Calculated properties

Measurements on Ba3CoNb2O9 (P-3m1) find an ordered moment of 0.97 μB (for Co, 0.24 K, neutron powder diffraction) and a saturation moment per atom of 0.1 μB (powder, in a saturating field, 0.5 K, SQUID magnetometry). We ran DFT-r2SCAN on 1:2 ordered perovskite Ba$_3$CoNb$_2$O$_9$ and found that its maximum magnetic moment on an individual atom is 2.60 μB, its saturation magnetization is 0.00 T and its energy advantage of parallel spin alignment over the best alternative arrangement is -1 meV per magnetic atom. We ran r²SCAN+rVV10 on CrB-type LaGa (remark: the magnetic order is undecided) and found that its maximum magnetic moment on an individual atom is 0.04 μB, its saturation magnetization is 0.02 T, its absolute spin polarisation at the Fermi level is 47 % and its energy advantage of parallel spin alignment over the best alternative arrangement is 0.9 meV per magnetic atom. When CaMnF$_6$ in R-3 is calculated with r²SCAN+U, the maximum magnetic moment on an individual atom is 2.49 μB, the saturation magnetization is 0.32 T and the energy advantage of parallel spin alignment over the best alternative arrangement is 0.0 meV per magnetic atom. We ran DFT-r2SCAN on Cs$_2$U$_3$Si$_2$O$_{13}$ in R-3m (remark: the magnetic order is undecided) and found that its maximum magnetic moment on an individual atom is 0.87 μB, its saturation magnetization is 0.07 T and its energy advantage of parallel spin alignment over the best alternative arrangement is 0.0 meV per magnetic atom.